Calculated properties

## Mg6Sb2PN [Fm-3m]
r2SCAN shifted to the HSE06 gap results
linear absorption coefficient (direct transitions, 589 nm): 8.4 per μm
maximum theoretical PV efficiency for a 0.5-micrometer-thick absorber (direct absorption only): 32.2 %

## Ca2Mg2As3 [C2/m], (100) surface, terminated by Ca over As
r2SCAN results
occupied surface-state energy relative to the VBM: 0.15 eV
tensile surface stress τ averaged over in-plane directions: 0.0 N/m

## ordered Si0.5Ge0.5S2 [P2221]
HSE06 results
energy relative to the ordered I-4 structure: 3.059 meV per atom

## Co2GaGe2 [P-3m1]
r2SCAN results
remark: metallic, and in good metals electrons carry most of the heat
κel at room temperature from the Wiedemann–Franz relation: 60 W/m-K
ratio of bulk to shear moduli (K/G): 2.37
longitudinal acoustic velocity: 5.40 km/s
transverse sound velocity: 2.81 km/s
Debye sound velocity vD: 3.14 km/s
θ_Debye: 394 K
minimum lattice thermal conductivity: 1.1 W/m-K

## KAgCdSeS [P-1]
PBEsol results
bulk modulus: 20 GPa

## LaY2Sb [Cmcm]
r2SCAN+rVV10 results
N(EF) including spin-orbit coupling: 0.69 per eV per atom

## MgHg5Se4Te2 [P3m1], +2% biaxial strain in the (0001) plane
PBEsol results
frequency of the lowest Γ-point optical mode (negative values denote imaginary frequencies): 15.21 cm-1

## Pb3SnTe4 [Cmmm], neutral Pb vacancy (V_Pb) (site 2 of 2), 32 atoms per supercell, pure elements as reference
SCAN+rVV10 results
remark: doubtful: it includes the strain energy of another functional's geometry
formation energy E_f: 1.67 eV

## NaCuInCl6 [C2]
r2SCAN+rVV10 shifted to the HSE06 gap results
n∞: 1.78
optical dielectric constant: 3.18
n(589 nm): 1.82
Δn (long-wavelength limit): 0.122
birefringence Δn at 589 nm: 0.149
Abbe number Vd: 24

## bixbyite Al2O3 [Ia-3], compare: structure
LDA results
LDA equilibrium volume: 8.59 Å3/atom
E_form calculated within the LDA: -3.383 eV per atom
experiment: Al2O3 (R-3c): volume = 8.53 Å³/atom (diffraction); Al2O3 (rhombohedral, R-3c): formation enthalpy = -1675.7 kJ/mol (298 K)

## Re3Ir [Pm-3m]
PBEsol results
mean atomic volume: 14.4 Å3/atom

## Rb2AgVBr6 [C2/m]
r2SCAN+U+rVV10 shifted to the HSE06 gap results
calculated blueshift of the absorption onset from the bandgap: 0.02 eV
direct optical absorption onset E_onset at 10 μm⁻¹: 3.31 eV
linear absorption coefficient (direct transitions, 589 nm): 1.1 per μm
maximum theoretical PV efficiency for a 0.5-micrometer-thick absorber (direct absorption only): 15.8 %

## Ta5W2 [I4/mmm], (112) surface
r2SCAN results
surface energy σ: 2.98 J/m^2

## NbCo2Pt [P4/mmm]
r2SCAN results
N(EF) including spin-orbit coupling: 0.29 per eV per atom
cohesive energy per atom with spin-orbit coupling (SOC): 5.47 eV per atom

## Rb2NaPaSe4 [P2/m]
r2SCAN+rVV10 results
calculated Eg^dir: 1.55 eV
calculated band gap in the presence of spin-orbit coupling: 1.20 eV

## Mg3SeS2 [Cc]
HSE06 results
calculated Eg^dir: 4.07 eV
ρ: 2.51 g/cm^3
energy relative to the most stable decomposition products: 21 meV per atom

## VFeCo4Ga2 [R-3m]
r2SCAN results
EFG Vzz (Ga): -0.97 ×10²¹ V/m²
Ga-site field-gradient asymmetry parameter: 0.00
absolute value of eQV_zz/h at the gallium nucleus: 4.00 MHz
highest nuclear quadrupole resonance frequency of gallium: 2.00 MHz

## Ca2FeCrO5 [Pnma]
r2SCAN+U shifted to the HSE06 gap results
refractive index along the a axis at 589 nm: 2.03
n (E ∥ b, λ = 589 nm): 2.13
index of refraction along c at a wavelength of 589 nm: 2.03

## KNdS2 [R-3m], P replacing S (P_S)
r2SCAN+rVV10 with HSE06 band edges results
remark: further charges may be stable
zero-phonon line for electron capture in charge state 0: 1.64 eV
dFC (electron capture, initial charge state 0): 0.52 eV
average phonon energy ⟨ħω⟩ for electron trapping at a defect of charge 0: 26 meV
S (Huang–Rhys, lower bound) for e⁻ capture at q = 0: 20.2
classical activation energy for non-radiative electron capture by a centre of charge 0: 0.60 eV
luminescence band maximum for radiative capture of an electron by the defect with charge 0: 1.12 eV

## Sb38Se28Te34 glass
r2SCAN with HSE06's shift results
remark: a learned potential made the glass
n at 1550 nm: 4.089

## PrTl [Pm-3m]
r2SCAN results
free-carrier plasma frequency: 3.5 eV
root mean square electron velocity on the Fermi surface: 0.46 ×10⁶ m/s
electron–phonon coupling-weighted log-average phonon energy ħω_log: 5.6 meV
ħω̄_2: 8.1 meV
electron-phonon coupling constant λ times mean square phonon energy: 18 meV²
energy below which phonons contribute 50% of the EPC constant λ: 5.9 meV

## MgCoP4O12 [C2/c]
r2SCAN+U results
3d orbital population per Co atom (occupied states): 7.2
VBM-referenced center of mass of the occupied Co 3d partial DOS: -2.18 eV
3p orbital population per P atom (occupied states): 1.1
VBM-referenced center of mass of the occupied P 3p partial DOS: -6.54 eV
2p orbital population per O atom (occupied states): 5.0
VBM-referenced center of mass of the occupied O 2p partial DOS: -3.89 eV

## BaCeS3 [Pnma]
r2SCAN+rVV10 results
E_hull: 19 meV per atom
cohesive energy Ec: 5.40 eV per atom
ρ: 4.39 g/cm^3

## Zr4Ru [I4/m]
PET-MAD-S 1.6 (machine-learned potential) results
remark: without LO-TO splitting
highest optical phonon frequency at Γ: 192 cm-1